r2SCAN+U gives Ca2CoScO6 (P21/c) a volume of 11.1 Å3/atom. DFT (PBEsol) gives SrCa3Pt4Ga2 (C2) a calculated band-gap energy of 0.00 eV. r2SCAN with HSE06 band edges gives Al on Mg's site in MgCdO2 (Cm) (site 2a at 0.26 0 0.76) (remark: Its formation energy is below zero at every Fermi level, so either the crystal takes up this defect in bulk, or a competing phase that would limit it isn't listed) a (+/0) donor level above the valence band of 2.36 eV and a (+/0) donor level below the conduction band of 0.06 eV. r2SCAN meta-GGA predicts that Ba4Zn3Si (Pmm2) has a formation energy from the elements of -0.25 eV per atom. r2SCAN meta-GGA predicts that Ba2Ag3P4 (Ibam) has a CIE L* of 65, a CIELAB a* (+ red, − green) of -3, a CIE 1976 b* coordinate of -4 and a CIELAB chroma of 5. r2SCAN meta-GGA gives the 121Sb Mössbauer spectrum of NaSbTeO6 (P-31c) a δ(Sb) relative to InSb of 7.86 mm/s, a nuclear quadrupole coupling constant of antimony of -2.64 mm/s, an electric field gradient Vzz at Sb of 6.01 ×10²¹ V/m² and a Sb-site field-gradient asymmetry parameter of 0.00. DFT-LDA predicts that a neutral Ag-on-Se antisite defect (Ag_Se) (site 1 of 2) in RbAg3Se2 (C2/m) (36-atom cell) has a calculated largest Eg near the Fermi energy of 0.278 eV and a calculated energy separation between the highest filled and lowest empty states of 0.000 eV. r2SCAN+rVV10 gives C7H8BrCuNO (P-1) a 2p-projected electron count per N site in the occupied bands of 3.6, an occupied N 2p band centre relative to the VBM of -5.65 eV, a 1s-projected electron count per H site in the occupied bands of 0.7, an occupied H 1s band centre relative to the VBM of -6.10 eV, a 3d-projected electron count per Cu site in the occupied bands of 9.3 and an occupied Cu 3d band centre relative to the VBM of -2.13 eV. r2SCAN meta-GGA gives Ni3ZnSi2 (P6/mmm) a worst-axis ρ0λ of 20.8 ×10⁻¹⁶ Ω m². r2SCAN meta-GGA predicts that MgAu5Zn4 (P4/mmm) has an unscreened Drude ħω_p of 8.61 eV, a minimum unscreened plasma energy over polarizations of 7.66 eV, a plasmonic FOM (−Re ε/Im ε) at 633 nm of 1.1, a solar absorptance at zero transmittance of 18 %, a visible light transmission (VLT) through a 10 nm film of 23 % and a width of the hyperbolic region of 0.00 eV. HSE06 hybrid DFT predicts that Th2NBr3 (C2/m) has a calculated band-gap energy of 0.77 eV. r2SCAN meta-GGA predicts that TmNiAl2 (Cmcm) has a formation energy from the elements of -0.70 eV per atom. r2SCAN meta-GGA predicts that Sm-type holmium has a volume of 31.4 Å3/atom. In experiments on Ho (P63/mmc), the volume is 31.12 Å³/atom (diffraction). r2SCAN meta-GGA predicts that chalcopyrite copper aluminum ditelluride has a formation energy from the elements of -0.42 eV per atom. r2SCAN meta-GGA predicts that Sc8CN3S3 (R-3m) has a C11 of 268 GPa, a C12 of 73.0 GPa, a C13 of 70.3 GPa, a C33 of 233 GPa, a C44 of 95.7 GPa and a C14 of -8.3 GPa. r2SCAN+rVV10 predicts that (H3O)Br·3H2O (P21) has an average Bader charge of O of -1.24 e, an average Bader charge of H of 0.63 e and an average Bader charge of Br of -0.71 e. r2SCAN meta-GGA gives Y5IrGe2 (Pnma) an average Bader charge of Y of 1.50 e, an average Bader charge of Ir of -2.98 e and an average Bader charge of Ge of -2.25 e. r2SCAN meta-GGA gives BaIn2Si3O10 (P21/m) an n-type DOS effective mass of 0.43 m_0, an electron effective density of states (Nc) at 300 K of 7.1e+18 cm^-3, a splitting between the lowest and second-lowest conduction bands of 1.09 eV, a hole effective mass of 6.0 m_0, a hole DOS effective mass of 7.8 m_0 and an effective density of states in the valence band at 300 K of 5.5e+20 cm^-3. r2SCAN+rVV10 predicts that Tl2CS3 (thallium(I) trithiocarbonate) (C2/c) has a B0 of 20 GPa. HSE06 hybrid DFT predicts that C12H22BN (P21) has a calculated lowest direct bandgap of 7.75 eV and a calculated SOC-corrected band gap of 7.69 eV. r2SCAN+rVV10 predicts that Ni3In2S2 shandite has a spin polarization of the current (negative for minority spin) of 0.00 %, an rms electron velocity at the Fermi level of 4.00 10⁵ m/s, a minimum plasma frequency over all directions of 2.44 eV, an electron mean free path–resistivity product λρ_0 of 19.3 10⁻¹⁶ Ω m², a ρ × λ (best axis) of 15.9 10⁻¹⁶ Ω m² and a resistivity–mean free path product along the least favorable axis of 34.0 10⁻¹⁶ Ω m². r2SCAN meta-GGA gives Ba4Rh2In3 (C2/m) a D(EF) of 0.58 per eV per atom. r2SCAN+U gives Mg30NiFeO32 (P4/mmm) a K/G of 1.29, a vl of 9.53 km s⁻¹, a sound velocity vT (shear mode) of 5.88 km s⁻¹, a mean sound speed of 6.49 km s⁻¹, a θ_Debye of 918 K and a minimum phonon thermal conductivity of 2.7 W/(m K). r2SCAN+rVV10 with HSE06 band edges predicts that a substitutional Al impurity at the Mg site (Al_Mg) in Mg3HgSe4 (P-43m) (in the growth that favours it most) has a defect formation energy of the +1 charge state for EF at the valence band edge of -1.40 eV, a defect formation energy of the 0 charge state for EF at the valence band edge of 0.90 eV and a defect formation energy of the -1 charge state for EF at the valence band edge of 3.81 eV. r2SCAN meta-GGA gives MgPtGe (Pnma) a volume-normalised absorption cross-section of a small spherical particle in water over 400–700 nm of 20 μm²/μm³ and a volume-normalised absorption cross-section of a small spherical particle in water over 700–1350 nm of 4.6 μm²/μm³. r2SCAN+rVV10 with HSE06 band edges predicts that Te on Zn's site in Zn4TeSe3 (R3m) (site 3a at 0 0 0.49, in the growth that favours it most) (remark: further charges may be stable) has a defect formation energy of the +2 charge state for EF at the valence band edge of 2.69 eV, a defect formation energy of the +1 charge state for EF at the valence band edge of 2.31 eV, a defect formation energy of the 0 charge state for EF at the valence band edge of 2.36 eV, a defect formation energy of the -1 charge state for EF at the valence band edge of 3.42 eV and a defect formation energy of the -2 charge state for EF at the valence band edge of 4.76 eV. HSE06 hybrid DFT gives Pb3CuGe5O14 (C2/c) a largest magnitude of the magnetisation integrated over one Cu-centred atomic sphere of 0.75 Bohr magnetons. r2SCAN meta-GGA predicts that LiBaLuO3 (Cmcm) has an electric field gradient Vzz at Li of -0.088 ×10²¹ V/m², a Li-site field-gradient asymmetry parameter of 0.28, a magnitude of the Li quadrupole coupling constant of 0.086 MHz, a highest nuclear quadrupole resonance frequency of lithium of 0.043 MHz, an electric field gradient Vzz at Ba of 10.3 ×10²¹ V/m² and a Ba-site field-gradient asymmetry parameter of 0.27. HSE06+SOC gives MoSBr (F-43m) a Seebeck coefficient S of the undoped material at 900 K of -958 uV/K. r2SCAN meta-GGA predicts that Fe4ZnAl (Cmcm) has an average Bader charge of Fe of -0.26 e, an average Bader charge of Zn of -0.31 e and an average Bader charge of Al of 1.33 e. r2SCAN meta-GGA gives Ba3Sn4Bi (I4/mcm) a mean Bader basin volume V_Bader of Ba of 29.7 Å3, a mean Bader basin volume V_Bader of Sn of 38.1 Å3 and a mean Bader basin volume V_Bader of Bi of 49.0 Å3. r2SCAN+rVV10 with HSE06 band edges gives a substitutional O impurity at the P site (O_P) in CuIn3P2Te2 (P-4m2) (in the growth that favours it most) (remark: further charges may be stable) a formation energy with the Fermi level at midgap of 2.46 eV.